First-principles data

Mo3TiV (Cmcm); DFT (r2SCAN) (remark: metallic, and in good metals electrons carry most of the heat); ratio of bulk to shear moduli (K/G): 4.11; longitudinal speed of sound: 5.83 km/s; transverse wave speed cT: 2.50 km/s; mean acoustic wave velocity: 2.82 km/s; Debye temperature (ΘD): 340 K; theoretical minimum κL: 0.99 W m-1 K-1
CoSe5Ta (Cmcm), +2.25% uniaxial strain along [100]; rev-vdW-DF2; theoretical energy band gap: 0.00 eV
CoIr2Y2 (Immm); TPSS; mean atomic volume: 19.3 Å³ per atom
F6LuNa2 (P1); DFT (r2SCAN); average electron effective mass: 25.00 mₑ
Au5In2Ge2 (C2/m); DFT (r2SCAN); Bader volume averaged over Au sites: 23.6 Å3; Bader volume averaged over In sites: 18.8 Å3; Bader volume averaged over Ge sites: 17.9 Å3
AlZn3 (Pmmm); DFT (r2SCAN); second-order elastic constant C11: 108 GPa; second-order elastic constant C12: 49.2 GPa; second-order elastic constant C13: 103 GPa; second-order elastic constant C22: 159 GPa; second-order elastic constant C23: 53.0 GPa; second-order elastic constant C33: 118 GPa
BiInS3 (P21/m), (001)-oriented surface, top layer S, then Bi; r2SCAN+rVV10; scalar surface stress ½ Tr f (positive if tensile): 0.6 N/m
AgBaFSe (P4/nmm), neutral Ag monovacancy, Ag-rich; DFT (r2SCAN); ΔEf: 0.87 eV
Cd3Na2O10Si3 (C2/c); DFT (r2SCAN); Vzz(Na): 1.26 ×10²¹ V/m²; electric field gradient asymmetry η at the sodium nucleus: 0.53; unsigned quadrupole coupling constant (QCC) of Na: 3.16 MHz; highest ν_NQR(Na): 1.65 MHz
Ag3Se4Te (Cmmm); r2SCAN+rVV10; bulk modulus K: 75 GPa
Ca3Mn2O6 (I4/mmm); hybrid DFT (HSE06); high-frequency dielectric constant: 4.40; refractive index: 2.10; refractive index anisotropy (Δn): 0.090; normal-incidence reflectivity from ε∞: 0.125; electronic polarisability: 16.9 Å³ per formula unit
Te62Se29Si9 glass; r2SCAN+rVV10 (remark: a learned potential made the glass); harmonic specific heat at 500 K: 0.234 J/(g K); harmonic specific heat at 600 K: 0.236 J/(g K)
F8K2LaLu (P4/mmm), 1 + 1 superlattice; SevenNet-l3i5 (machine-learned potential); c44: 19.96 GPa; Poisson's ratio (Hill): 0.289; speed of sound (longitudinal, polycrystalline): 4.625 km/s; speed of sound (shear waves, polycrystal): 2.519 km/s; elastic Debye temperature θD: 330.1 K
Pd3Pt2V (Cmmm); DFT (r2SCAN); mean atomic volume: 14.8 Å³ per atom
MgNi2P (Pnma), (001) surface, no spin; DFT (r2SCAN); E_surf: 1.40 J/m²
alpha-MoO3; SCAN; mean atomic volume: 13.0 Å³ per atom; vs measured: volume 12.69 Å³/atom (diffraction)